Pnma SrCaSi(100) on Fddd SrN6(113)
functional: r²SCAN+rVV10
ideal work of separation: 0.417 J/m²
shortest interfacial contact distance: 2.46 Å
interfacial dipole shift: 0.355 eV

SrAl₂Te₄ (I422, tetragonal), (100) slab, 4.1 Å film
functional: hybrid DFT (HSE06)
calculated Eg (direct): 3.025 eV

amorphous 69.4HfO₂–15.6La₂O₃–15SiO₂ (mol%)
functional: r²SCAN+rVV10
remark: a learned potential made the glass
Cahill–Pohl κ_min at 300 K: 0.82 W m⁻¹ K⁻¹
Cahill minimum lattice thermal conductivity κ_min at high temperature: 0.89 W m⁻¹ K⁻¹
longitudinal sound velocity: 4.52 km/s
vT: 2.34 km/s

CrSn(BO₃)₂ (P1̄, triclinic)
functional: r²SCAN+U
bulk modulus: 144 GPa

BaHfSb2O8 (P-3m1)
functional: DD-RSH-CAM
calculated Eg (direct): 6.084 eV
median optical transition energy E_med: 12.27 eV

n = 3 Ruddlesden-Popper Ca₄Ti₃O₁₀, Ca 2p core level, reference: calcium, in space group 225
functional: DFT (r2SCAN)
VBM-referenced binding energy (BE): 343.79 eV
ΔBE: -2.41 eV
initial-state BE shift: -4.75 eV
screening contribution to ΔEB: 2.34 eV

Mg₂IrAg (P4/mmm, tetragonal)
functional: DFT (r2SCAN)
hyperbolic window width: 0.00 eV
mean interband ε″ (800–2500 nm): 20

KTlCuBr₆ (P1, triclinic)
functional: r²SCAN+rVV10
volume: 32.0 Å^3/atom

SmAg₂Si₂ (I4/mmm, tetragonal), (001) slab, outermost layer 2 Ag, subsurface Si
functional: DFT (r2SCAN)
vacuum work function: 4.17 eV

R-phase TiNi (P3̄, trigonal)
functional: DFT (r2SCAN)
Ti 3d contribution to N(EF) in states per eV per Ti atom: 0.82
Ni 3d contribution to N(EF) in states per eV per Ni atom: 0.37

K₆CoS₄ (P6₃mc, hexagonal), (101̄0) slab, outermost layer K, subsurface 2 K
functional: r²SCAN+rVV10
perpendicular relaxation of the outermost potassium atoms away from the slab's central plane: -0.18 Å

Ca₃AgGe₃ (C2/m, monoclinic)
functional: DFT (r2SCAN)
Ca 3d contribution to N(EF) in states per eV per Ca atom: 0.17
Ag 4d contribution to N(EF) in states per eV per Ag atom: 0.057
Ge 4s contribution to N(EF) in states per eV per Ge atom: 0.008
Ge 4p contribution to N(EF) in states per eV per Ge atom: 0.27

Ag₂BeSiSe₄ (I4̄, tetragonal), at 300 K
functional: DFT (r2SCAN)
lattice thermal conductivity along the a axis: 0.89 W m⁻¹ K⁻¹
phonon thermal conductivity along b: 0.89 W m⁻¹ K⁻¹
lattice part of the thermal conductivity along c: 0.65 W m⁻¹ K⁻¹

AlSb(111)B on BaMg₂As₂(0001), lattice match 2
functional: r²SCAN+rVV10 with HSE06 band edges
valence band discontinuity ΔEv (positive if higher in the film): -0.280 eV
conduction band discontinuity ΔEc (positive if higher in the film): -0.300 eV

monolayer Sb₂Te₃ on a TiSe₂ electrode
functional: r²SCAN+rVV10 with HSE06 band edges
remark: this method failed a lab check: a barrier's change between two contacts, against spectra
n-type SBH: 0.534 eV
p-type SBH: 0.20 eV

Cd₃Zn₂TeSe₄ (Imm2, orthorhombic)
functional: r²SCAN+rVV10 and r²SCAN
maximum squared thickness-shear coupling factor: 0.9 %
maximum e31,f of a clamped film: 0.16 C/m²
maximum piezoelectric energy-harvesting figure of merit (FOM): 0.3 GPa

a-La₀.₈Si₀.₂O₀.₉₃₈N₀.₄₄₁
functional: r²SCAN with HSE06's shift
remark: a learned potential made the glass
calculated Tauc gap energy ET: 3.279 eV
refractive index n at λ = 633 nm: 2.223

MnFe₂B₄ (Immm, orthorhombic)
functional: r²SCAN, harmonic
maximum phonon frequency (r2SCAN): 895 cm-1
ω_min at cell-doubling q-points (r2SCAN, negative if imaginary): 124 cm-1
ratio of the frequencies just above and just below the lowest phonon gap in r2SCAN (1 for a gapless spectrum): 1.34
volumetric lattice heat capacity CV/V at 298 K from r2SCAN harmonic phonons: 3.561 MJ/(m³·K)

Ca2Al(SO4)2ClF2·4H2O (I4/m)
functional: DFT (r2SCAN)
high-frequency relative permittivity: 2.35
ionic dielectric constant ε_ion: 4.35
optical index n: 1.53
birefringence Δn: 0.056
sub-bandgap reflectance: 0.044
αe: 23.1 Å³ per formula unit

Mg2B (R3m), (0001) surface, ending in Mg over Mg, Mg and 2 B and, on the other side, ending in Mg over 2 B
functional: DFT (r2SCAN)
avg. surface energy γs: 0.75 J/m²
mean tensile surface stress τ (in-plane average): 1.1 N/m

Ca₃Au₂AgIn₃ (P6̄2m, hexagonal)
functional: hybrid DFT (HSE06)
remark: doubtful: it includes the strain energy of another functional's geometry
E_f: -0.59 eV/atom

Sr3CaSb2 (Immm)
functional: r²SCAN+rVV10
shear modulus μ: 25.0 GPa
E: 59.7 GPa
ν: 0.19
density: 4.23 g/cm3
bulk modulus (K): 31.8 GPa
AU: 0.19

C₁₁H₉CuN₂O₆P (P1̄, triclinic)
functional: r²SCAN+rVV10
magnetic moment per atom: 0.03 μB per atom

ZrPdSi (Pnma, orthorhombic)
functional: DFT (r2SCAN)
shear modulus μ: 98 GPa
E: 247 GPa

AgOCN (P2₁/m, monoclinic)
functional: r²SCAN+rVV10
remark: without LO-TO splitting
top zone-centre optical mode: 2237 cm-1
observed: highest zone-centre phonon 2152 cm⁻¹ (powder, FT-IR absorption)

NdPdP (P6₃/mmc, hexagonal)
functional: DFT (r2SCAN)
elastic constant C11: 214 GPa
elastic constant C12: 99.0 GPa
elastic constant C13: 74.7 GPa
elastic constant C33: 151 GPa
elastic constant C44: 46.8 GPa

MgPdPt2O6 (Cmmm), holes
functional: HSE06 + SOC
Seebeck coefficient α for a doping density of 1e+18/cm³ at 600 K: 718 uV/K
Seebeck coefficient α for a doping density of 1e+19/cm³ at 600 K: 519 uV/K
Seebeck coefficient α for a doping density of 1e+20/cm³ at 600 K: 322 uV/K
Seebeck coefficient α for a doping density of 1e+21/cm³ at 600 K: 126 uV/K

YZr₅O₁₂ (P1, triclinic)
functional: DFT (r2SCAN)
slope of Eg versus pressure: -1.8 meV/GPa
calculated dE_g/d ln V: 0.35 eV
calculated slope of the minimum direct gap vs. ln(V/V0): -0.50 eV
relative change in magnetic moment per unit volumetric strain, (dM/M)/(dV/V): 0.22
bulk modulus (K): 193 GPa

BaZnOS (P3m1, trigonal)
functional: DFT (r2SCAN)
energy offset between the first and second valence bands: 0.44 eV

RbLiMoO₄ (Cc, monoclinic)
functional: DFT (r2SCAN)
max. phonon frequency: 936 cm-1
average phonon frequency: 353 cm-1
equivalent Debye temperature for the first phonon frequency moment: 677 K
widest gap in the phonon density of states: 326 cm-1
vibrational zero-point energy: 65.6 meV atom⁻¹
heat capacity per unit mass at constant volume and 298 K: 0.526 kJ/(kg K)

SrSnSe2 (P4/mmm)
functional: r²SCAN+rVV10
valence-band hole effective mass within the ab plane: 0.054 m_0
effective mass of holes in the c direction: 0.068 m_0

Gd2Si2O7 (Pnma), at 600 K
functional: DFT (r2SCAN)
lattice thermal conductivity along the a axis: 2.2 W m⁻¹ K⁻¹
phonon thermal conductivity along b: 2.9 W m⁻¹ K⁻¹
lattice part of the thermal conductivity along c: 2.5 W m⁻¹ K⁻¹